compound	space group	case	method	remark	result	expt.
Pm-3m HoRh(110) on C2/m Y2Si2O7(110)	-	-	r2SCAN+rVV10	-	smallest cross-interface atomic separation 2.24 Å; interface dipole Δ 0.785 eV	-
BaCu2Se2	P-3m1	-	GW (G0W0 from HSE06)	-	calculated energy band gap 1.51 eV	BaCu2Se2 (Pnma): band gap = 1.63 eV (diffuse reflectance)
Sc10Ge3Si3	P-62m	-	r2SCAN	-	reflectivity for light of wavelength 450 nm 46 %; reflectivity for light of wavelength 550 nm 52 %; reflectivity for light of wavelength 633 nm 51 %; reflectivity for light of wavelength 650 nm 51 %	-
Ac2RuO6	P2_12_12_1	-	r2SCAN	-	largest atomic magnetic moment 0.95 μB; μ_0M 0.00 T; energy by which FM order is favored over the best competing order -6 meV per magnetic atom	-
AlSb0.9375P0.0625/indium arsenide heterostructure grown on InAs(001)	-	-	HSE06 + spin-orbit coupling	-	electron barrier from AlSb0.9375P0.0625 into InAs -1.347 eV; hole barrier from AlSb0.9375P0.0625 into InAs 0.187 eV; calculated band gap of AlSb0.9375P0.0625 1.460 eV; calculated band gap of InAs 0.300 eV	-
baddeleyite-type HfO2	-	(Ba_Hf–Ti_Hf) defect complex	HSE06	the host may rearrange around Ba_Hf–Ti_Hf(0); shallow levels aren't counted	highest charge state in which the defect is stable 0 e	-
SrAg2S2	I41/amd	+1.5% uniaxial strain along [100]	HSE06	-	cell volume per atom 24.5 A^3/atom	-
HfGa2Al8	Immm	-	r2SCAN	-	lightness (L*) 86; CIELAB a* (+ red, − green) 0.00; b* (CIELAB color) 1; C* 1	-